DFT results

With r2SCAN+rVV10 shifted to the HSE06 gap, we obtain for Au₂InSbSe₄ [P1, #1] a refractive index at long wavelengths of 3.05, an electronic permittivity of 9.31, a refractive index at 589 nm of 3.85, a birefringence at long wavelengths of 0.256, a birefringence at 589 nm of 0.507 and an onset of direct absorption at 1 per μm of 1.84 eV. With r2SCAN + spin-orbit coupling, we obtain for the mercury cadmium fluoride Hg₄CdF₁₀ [I4/m, #87] a r2SCAN gap with the coupling of 1.46 eV. With r²SCAN, we obtain for Lu4TiSn3O14 [R-3m] a shear modulus of 106 GPa and a Young's modulus of 270 GPa. With GGA-PBEsol, we obtain for Na3Ag3Sb2 [R-3m] an onset of strong absorption (10 per μm) of 1.056 eV, a reflectance at 589 nm of 52.34 %, a refractive index at 589 nm of 3.507, an extinction coefficient at 589 nm of 3.020, a refractive index at 193 nm of 0.756 and an extinction coefficient at 193 nm of 1.549. With r²SCAN, we obtain for the Cu-Ga compound CuGa₃ [P4/mmm, #123] an energy of formation of 0.1 eV/atom. With r2SCAN+rVV10 with HSE06 band edges, we obtain for a film of cubic SrF₂ (111) on t-HfO₂ (100), fit 2 a valence offset (film less substrate) of -2.75 eV and a conduction offset (film less substrate) of 0.0177 eV. With r²SCAN, we obtain for the Dy-Ni-Ga compound Dy₆Ni₂Ga [Immm, #71] a plasma frequency of 1.88 eV, a rms Fermi velocity of 1.97 ×10⁵ m/s, a resistivity times mean free path of 30.3 ×10⁻¹⁶ Ω m², a lowest plasma frequency of 1.55 eV, a highest plasma frequency of 2.15 eV and a resistivity times mean free path along best axis of 23.7 ×10⁻¹⁶ Ω m². With r²SCAN, we obtain for the scandium ruthenium antimonide ScRuSb₂ [P4/nmm, #129] a mean Bader basin volume (Sc) of 11.9 Å³, a mean Bader basin volume (Ru) of 19.3 Å³ and a mean Bader basin volume (Sb) of 26.6 Å³. Calculations on Sc at infinite dilution in CrB-type niobium monoboride with r²SCAN yield a heat of solution of Sc on Nb's site of -0.45 eV, a heat of solution of Sc on Nb's site at saturation of 0.17 eV, a change of volume by one atom of Sc on Nb's site of 1.9 Å³ and a binding energy of Sc on Nb's site with a vacancy of -0.15 eV. Calculations on ZnBe2S3 [Cmc21] with a hybrid's calculation of manganese's light (HSE06 ΔSCF on r2SCAN+U's structure, scaled to measurement) yield an energy of Mn²⁺'s emission of 2.078 eV. With HSE, we obtain for Ge on La's site next to Y on La's site in hexagonal La2O3 [P-3m1] (remark: the host may rearrange around Ge_La–Y_La(-3); shallow levels aren't counted) a lowest stable charge of -3 e. With r²SCAN, we obtain for La3Pd20Si6 [Fm-3m] an electrons per atom (filled shells, Si 3p) of 2.8 and a band centre from the Fermi level (filled shells, Si 3p) of -4.26 eV. Calculations on the (010) surface of FeCo2B [Pnma] (ending in Co over Co) with r²SCAN yield a work function of 4.5 eV. Calculations on Pb₂GdSbO₆ [C2/m, #12] with r²SCAN yield an electrons per atom (filled shells, O 2p) of 5.0 and a band centre from the valence band top (filled shells, O 2p) of -2.25 eV. With r²SCAN, we obtain for SrRhTeO₆(101̄0) [P312, #149] (top layer half a plane of SrO₂, then Rh, from the bulk band edges) a surface electron affinity of 4.4 eV. Calculations on freieslebenite (AgPbSbS₃) with r²SCAN yield an energy above hull of 6 meV/atom, a cohesive energy of 3.24 eV/atom, a density of 5.96 g/cm³ and a formation energy with spin-orbit coupling of -0.348 eV/atom. In experiments on it, the density is 6.3 g/cm³ (freieslebenite).